Reported measurements

Experiments find that Nb2AlC (P63/mmc, 295 K) has a resistivity of 39 μΩ cm.